{"compound": "NbNi2Al", "space_group": "P6_3/mmc", "method": "DFT-PBEsol", "elastic stiffness constant C33 [GPa]": 375.2, "elastic stiffness constant C44 [GPa]": 74.96, "ν_VRH": 0.299, "longitudinal sound velocity v_l (polycrystalline) [km/s]": 6.553, "transverse wave speed c_T in a polycrystalline solid [km/s]": 3.509, "elastic-constant Debye temperature T_D [K]": 492.9, "experiment": "NbNi2Al (Fm-3m): Debye temperature 280 K (calorimetric, low-temperature specific heat)"}
{"compound": "Zr3PtCu2Al3", "space_group": "P-62m", "method": "hybrid DFT (HSE06)", "elastic stiffness constant C33 [GPa]": 215.0, "elastic stiffness constant C44 [GPa]": 108.4, "ν_VRH": 0.259, "longitudinal sound velocity v_l (polycrystalline) [km/s]": 5.791, "transverse wave speed c_T in a polycrystalline solid [km/s]": 3.303, "elastic-constant Debye temperature T_D [K]": 425.4}
{"compound": "Pd3SeS5", "space_group": "R3", "method": "rVV10", "elastic stiffness constant C33 [GPa]": 52.03, "elastic stiffness constant C44 [GPa]": 23.37, "ν_VRH": 0.286}
{"compound": "Mo4MgGeC2", "space_group": "P-6m2", "method": "DFT-PBEsol", "elastic stiffness constant C33 [GPa]": 288.3, "elastic stiffness constant C44 [GPa]": 114.2, "ν_VRH": 0.248, "longitudinal sound velocity v_l (polycrystalline) [km/s]": 6.431, "transverse wave speed c_T in a polycrystalline solid [km/s]": 3.723, "elastic-constant Debye temperature T_D [K]": 515.6}
{"compound": "Ba2RuMgN", "space_group": "P4/mmm", "method": "GAM", "elastic stiffness constant C33 [GPa]": 200.9, "elastic stiffness constant C44 [GPa]": 26.24, "ν_VRH": 0.287, "longitudinal sound velocity v_l (polycrystalline) [km/s]": 3.930, "transverse wave speed c_T in a polycrystalline solid [km/s]": 2.148, "elastic-constant Debye temperature T_D [K]": 236.2}
{"compound": "L12 NbRh3", "method": "MS2", "elastic stiffness constant C33 [GPa]": 451, "elastic stiffness constant C44 [GPa]": 205, "elastic stiffness constant C66 [GPa]": 205}
{"compound": "V2W3", "space_group": "R-3m", "method": "DFT-PBEsol", "elastic stiffness constant C33 [GPa]": 387.2, "elastic stiffness constant C44 [GPa]": 124.0, "direction-averaged Drude plasma frequency [eV]": 6.183, "intraband plasma energy for polarisation parallel to the basal plane [eV]": 6.296, "Drude plasma frequency for light polarized along c [eV]": 5.950, "bulk resistivity × MFP, basal plane [10⁻¹⁶ Ω m²]": 8.751}
{"compound": "hcp zirconium", "method": "DFT-PBEsol", "elastic stiffness constant C33 [GPa]": 172, "elastic stiffness constant C44 [GPa]": 21.8, "elastic stiffness constant C66 [GPa]": 41.8, "experiment": "C33 164.8 GPa (single crystal, ultrasonic), C44 33.4 GPa (experimental value quoted from Landolt-Börnstein), C66 35.5 GPa (hexagonal, single crystal, 298 K)"}